## Al2Au2MgLa in P-3m1, No. 164
r²SCAN results
incompressibility: 89 GPa

## Rh2Ca2Si in C2/c, No. 15
r²SCAN results
incompressibility: 80 GPa

## antiperovskite Sr3SbN in Pm-3m, No. 221
r2SCAN+rVV10 results
incompressibility: 52 GPa

## Mn3CuLa4O12 in P-1, No. 2
r2SCAN+U results
incompressibility: 165 GPa

## Y5V2O12 in P-1
r2SCAN+U results
incompressibility: 159 GPa

## Y6As5S in C2/m, No. 12
r²SCAN results
incompressibility: 84 GPa

## CoB in Pnma
PET-OMat-S (machine-learned potential) results
incompressibility: 294 GPa

## Mg2YSi2 in I4/mmm, No. 139
r²SCAN results
incompressibility: 73 GPa

## ZnBa2TeO6 in C2/m, No. 12
r2SCAN+rVV10 results
incompressibility: 121 GPa
experiment: ZnBa2TeO6 (12-layer polytype, R-3m): bulk modulus = 108 GPa (powder, synchrotron X-ray diffraction in a diamond anvil cell with neon)

## GaAg2Te3 in Cc, No. 9
r2SCAN+rVV10 results
incompressibility: 50 GPa

## Nb2SnBaO8 in C2/m, No. 12
r²SCAN results
incompressibility: 42 GPa

## sodium lanthanum titanate in C2/m, No. 12
SevenNet-0 (machine-learned potential) results
incompressibility: 65 GPa

## SnGa3Zn4La2 in P-4m2, No. 115
r²SCAN results
incompressibility: 76 GPa

## YGe3 in Cmcm
r²SCAN results
incompressibility: 81 GPa

## SnLi2GeBr6 in R3, No. 146
MACE-MPA-0+D3(BJ) (machine-learned potential) results
incompressibility: 20 GPa

## WMgLaCaO6 in Pc, No. 7
r2SCAN+U results
incompressibility: 138 GPa